{"compound": "N₂ScZr", "space_group": "P4/mmm", "system": "-1% uniaxial strain along [110]", "method": "optPBE-vdW", "theoretical electronic band gap [eV]": 0.0}
{"compound": "ScAlN2", "space_group": "I41/amd", "system": "-4.5% biaxial strain in the (110) plane, other dimensions held", "method": "HSE06", "theoretical electronic band gap [eV]": 1.7}
{"compound": "BaCaSe₂", "space_group": "P6₃/mmc", "method": "r2SCAN", "theoretical electronic band gap [eV]": 2.2}
{"compound": "CCuNTe", "space_group": "P6₃mc", "method": "PBEsol", "theoretical electronic band gap [eV]": 1.3}
{"compound": "AlH₆Li₃", "space_group": "P2₁/c", "method": "HSE06", "theoretical electronic band gap [eV]": 4.5}
{"compound": "arsenopyrite-type AsFeSe", "lab value": "band gap = 0.6 eV (Arrhenius slope of resistivity)", "method": "PBEsol+U", "theoretical electronic band gap [eV]": 0.7}
{"compound": "Nb₄PdPt₅", "space_group": "P4/mmm", "method": "LDA", "theoretical electronic band gap [eV]": 0.0}
{"compound": "zinc-blende AsB", "system": "-2% uniaxial strain along [001]", "lab value": "unstrained AsB (cubic, F-43m): band gap = 1.81 eV", "method": "WC", "theoretical electronic band gap [eV]": 0.7}